hybrid DFT (HSE06) predicts that a Ca_Y center in O4 Sc1 Y1 (Cm) (on 1 of 4 sublattice sites) has a calculated widest gap near the Fermi level of 4.381 eV, a calculated gap between filled and empty levels of 0.000 eV, a net spin moment of the cell of 1 μB and a largest spin moment on one atom of 0.142 μB.
AM05 predicts that a Cd_Si center in beta-Sr2SiO4 (on 1 of 4 sublattice sites) has a calculated widest gap near the Fermi level of 3.573 eV and a calculated gap between filled and empty levels of 0.000 eV.
hybrid DFT (HSE06) gives a Cd_Lu center in fergusonite LuNbO4 (on 1 of 4 sublattice sites) (remark: doubtful: the cell isn't fully relaxed) a calculated widest gap near the Fermi level of 4.278 eV, a calculated gap between filled and empty levels of 0.469 eV, a net spin moment of the cell of 1 μB and a largest spin moment on one atom of 0.243 μB.
r²SCAN+rVV10 gives Mo2 Se3 Te1 (P-6m2) a calculated widest gap near the Fermi level of 0.656 eV and a calculated gap between filled and empty levels of 0.656 eV. In the lab, Mo2 Se3 Te1 (alloy, P63/mmc) shows an optical gap of 1.42 eV (1 layer, photoluminescence peak).